First-principles data

1. AgSrSi₃ (I4mm): MACE-MPA-0 (machine-learned potential) (remark: without LO-TO splitting) ω_max(Γ) 310 cm-1
2. AlTaTi₂C₂ (P3m1): PBEsol (remark: without LO-TO splitting) ω_max(Γ) 672 cm-1
3. InAl₂P₃ (P6₃22): HSE06 (remark: without LO-TO splitting) ω_max(Γ) 361 cm-1
4. SnGeP₂O₈ (C2/m): r2SCAN (remark: has imaginary modes; without LO-TO splitting) ω_max(Γ) 1190 cm-1
5. PbSn₂Ca₃S₆ (C2/m): PBEsol (remark: without LO-TO splitting) ω_max(Γ) 232 cm-1
6. Sn₅S₂SeTe₂ (C2/m): PET-OMat-S (machine-learned potential) (remark: without LO-TO splitting) ω_max(Γ) 163 cm-1
7. ZrPdSi3 (P2/m): PET-OMat-S (machine-learned potential) (remark: without LO-TO splitting) ω_max(Γ) 457 cm-1
8. Ca₂NaKI₂Br₄ (Amm2): PBEsol (remark: without LO-TO splitting) ω_max(Γ) 219 cm-1
9. AuCsSe₃ (C2/c): r2SCAN+rVV10 (remark: without LO-TO splitting) ω_max(Γ) 238 cm-1 [experimental value: highest zone-centre phonon 243 cm⁻¹ (powder, far-IR absorption)]
10. CuHg2GaSe4 (I-42m): N12 (remark: without LO-TO splitting) ω_max(Γ) 221 cm-1
11. Ta₂SnBa₃O₉ (P3̄m1): r2SCAN (remark: has imaginary modes; without LO-TO splitting) ω_max(Γ) 793 cm-1
12. Sn₂ZrS₃Se₃ (P3m1): PET-OMAD-S+D3(BJ) (machine-learned potential) (remark: without LO-TO splitting) ω_max(Γ) 333 cm-1
13. CaAsS₃ (P2₁/c): r2SCAN (remark: without LO-TO splitting) ω_max(Γ) 451 cm-1
14. MoYN₃ (Ama2): PET-OMat-S (machine-learned potential) (remark: without LO-TO splitting) ω_max(Γ) 893 cm-1
15. TiHf₃Ba₄O₁₂ (Amm2): MACE-MPA-0 (machine-learned potential) (remark: without LO-TO splitting) ω_max(Γ) 722 cm-1
16. RhCoSr₂O₆ (C2/m): r2SCAN+U (remark: without LO-TO splitting) ω_max(Γ) 708 cm-1
17. AlAgSrF₆ (P3̄1c): r2SCAN (remark: has imaginary modes; without LO-TO splitting) ω_max(Γ) 625 cm-1
18. GdGaO3 (R-3c): PBEsol (remark: without LO-TO splitting) ω_max(Γ) 704 cm-1
19. Pd₂ThSi₂ (I4/mmm): r2SCAN (remark: without LO-TO splitting) ω_max(Γ) 411 cm-1
20. CBr₄N₂S₃ (Pna2₁), P = 2 GPa: PET-OMAD-S+D3(BJ) (machine-learned potential) (remark: without LO-TO splitting) ω_max(Γ) 1337 cm-1
21. zinc metagermanate (C2/c): r2SCAN (remark: without LO-TO splitting) ω_max(Γ) 828 cm-1
22. SnZnCu₄ (P1̄): PET-OMat-S (machine-learned potential) (remark: without LO-TO splitting) ω_max(Γ) 205 cm-1
23. w-BN (P63mc): r2SCAN (remark: without LO-TO splitting) ω_max(Γ) 1146 cm-1 [experimental value: BN (hexagonal, AA' stacking, P63/mmc): highest zone-centre phonon 1367 cm⁻¹ (infrared spectroscopy)]
24. ordered W₀.₆Mo₀.₄N (Cm): PET-OMat-S (machine-learned potential) (remark: without LO-TO splitting) ω_max(Γ) 567 cm-1